DFT results

Compound; Space group; System; Method; Result; lab value
CaMg2Bi2; P63/mmc; -; r²SCAN+rVV10; "wavenumber of the softest optical phonon 27 cm⁻¹; wavenumber of the highest vibrational mode at the Brillouin zone center with TO–LO splitting 242 cm⁻¹; vibrational frequency of calcium moving in phase with its own copies 139 cm⁻¹"; -
Li2CoIO6; P-1, triclinic; -; r²SCAN+U; computed band gap E_g 1.5 eV; -
BiIrOS2; C2/m, monoclinic; -; r²SCAN+D4; magnetic moment per atom 0.0 Bohr magnetons per atom; -
Na2AgAs; Cmcm, orthorhombic; -; a fit to the RPA's screening (on r²SCAN's bands); range-separation parameter μ 1.09 Å⁻¹; -
AcCuS2; Cmc21, orthorhombic; -; DFT (r2SCAN); V/N 22 Å3/atom; -
MgTeO3; P6322; -; r²SCAN+rVV10; "volumetric mass density 4.53 g/cm³; energy relative to competing phases 25 meV atom⁻¹; cohesive energy 4.51 eV/atom"; -
CaCoSi2; Cmcm; -; DFT (r2SCAN); V/N 17 Å3/atom; -
BiCuO2; C2/c; -; DD-r²SCANH with spin-orbit coupling; DD-r2SCANH minimum direct gap minus fundamental gap 0.42 eV; -
ordered AuBr0.25Cl0.75; Pmm2, orthorhombic; compare: mixture; DFT (PBE); "DFT-PBE atomic volume 32.83 Å3/atom; PBE formation energy -0.218 eV/atom"; -
Ba3Ho4O9; R32, rhombohedral; -; DFT (r2SCAN); "volumetric mass density 7.51 g/cm³; energy relative to competing phases 15 meV atom⁻¹"; -
Cs2ZrS2Cl2; I4/mmm; -; hybrid DFT (HSE06); computed band gap E_g 1.1 eV; -
VNiAs; Pnma, orthorhombic; -; PBEsol+DMFT at 600 K with a fixed double counting, paramagnetic; "paramagnetic DMFT band gap 0.0 eV; DMFT mass enhancement 1/Z 1.8; Sommerfeld coefficient γ per formula unit from DMFT 8.9 mJ/(mol K²); largest single-axis instantaneous local moment from dynamical mean-field theory 2.16 μB; largest screened local moment along one axis from paramagnetic DMFT 0.9 μB"; -
VReNi3Si; R3m, rhombohedral; -; DFT (r2SCAN); "largest atomic magnetic moment 0.34 μB; volume magnetization μ_0M 0.20 T; modulus of the electron spin polarization P(E_F) 3 %; energy change from FM to the most stable non-FM ordering 1 meV per magnetic atom"; -
ReAg2Cl6; R-3, rhombohedral; nanosheet, 2 layers; vdW-DF-C09; computed band gap E_g 0.6 eV; -
YBeC; P4/nmm, tetragonal; -; DFT (r2SCAN); "volumetric mass density 4.52 g/cm³; cohesive energy 5.51 eV/atom; total DOS at the Fermi energy 0.24 per eV per atom"; -
Sr3Sc2O5Cl2; I4/mmm, tetragonal; -; DFT (r2SCAN); optical dielectric constant calculated with r2SCAN 3.64; -
Rb2Li3InS4; P4222, tetragonal; -; DFT (PBEsol); V/N 23 Å3/atom; -
BaNbVO6; Pc, monoclinic; -; DFT (r2SCAN); "volumetric mass density 5.21 g/cm³; energy relative to competing phases 33 meV atom⁻¹; cohesive energy 6.31 eV/atom"; -
CsYSn2O6; I-42m, tetragonal; -; SevenNet-l3i5 (machine-learned potential); frequency of the lowest Γ-point optical mode (negative values denote imaginary frequencies) -181.5 cm⁻¹; -
PbHSCl; C2/m, monoclinic; -; r²SCAN+rVV10; "volumetric mass density 5.16 g/cm³; energy relative to competing phases 26 meV atom⁻¹; cohesive energy 3.21 eV/atom"; -
Cd2ZnSe3; P3m1, trigonal; -; DFT (PBE); computed band gap E_g 0.6 eV; Cd2ZnSe3 (alloy, P63mc): band gap 1.99 eV (295 K, photoluminescence)
Na2Zn(CO3)2; R-3, rhombohedral; -; DFT (r2SCAN); computed band gap E_g 4.4 eV; -
ZrPI; P3m1, trigonal; nanosheet, 3 layers; r²SCAN+rVV10; cleavage energy 0.5 J m⁻²; -
L12 LaPd3; -; -3.6% biaxial strain in the (001) plane; DFT (PBEsol); "frequency of the lowest Γ-point optical mode (negative values denote imaginary frequencies) 93.82 cm⁻¹; basal-plane ρ_e-ph at 300 K 7.242 micro-ohm cm; phonon-limited resistivity along the c axis at 300 K 8.079 micro-ohm cm; electron-phonon mass enhancement parameter λ 0.137; electronic MFP λ_e (T = 300 K) 25.67 nm"; -
ZrRh3C; Pm-3m; -; DFT (PBE); V/N 14 Å3/atom; -
YFe2Co3; P6/mmm, hexagonal; -; DFT (PBE); "largest atomic magnetic moment 2.53 μB; volume magnetization μ_0M 1.23 T; modulus of the electron spin polarization P(E_F) 40 %; energy change from FM to the most stable non-FM ordering 84 meV per magnetic atom"; -
ordered Sr0.5Ca0.5CuO2; P4/mmm, tetragonal; -; DFT (r2SCAN); computed band gap E_g 0.1 eV; -
Ta; Im-3m; -; DFT (PBEsol); "D(E) averaged from about 0.4 eV below to about 0.4 eV above E_F 1.274 states/eV per atom; G_VRH 68.35 GPa; Hill-averaged Young's modulus 184.9 GPa; c11 287.2 GPa; c12 170.1 GPa; c44 75.78 GPa"; shear modulus 69.2 GPa (bcc, polycrystal, 298 K), Young's modulus 188 GPa (bcc), C11 261 GPa (cubic, single crystal, 298 K, adiabatic), C12 154.5 GPa (bcc, 298 K), C44 82.5 GPa (at 25 °C, by ultrasonic pulse superposition, on a single crystal)
KCaCO3F; P-6m2; (11-20) surface, 10.3 Å film; vdW-DF-cx; valence band maximum below the vacuum level 5.7 eV; -
CaYMoO4; P4122, tetragonal; -; r²SCAN+U; formation enthalpy -3.0 eV/atom; -
α-zirconium; P63/mmc, hexagonal; -; DFT (PBEsol); V/N 22 Å3/atom; volume 23.28 Å³/atom (diffraction)
ordered Cs0.2Rb0.6Na0.2H; R3m, rhombohedral; -; r²SCAN+rVV10; formation enthalpy -0.2 eV/atom; -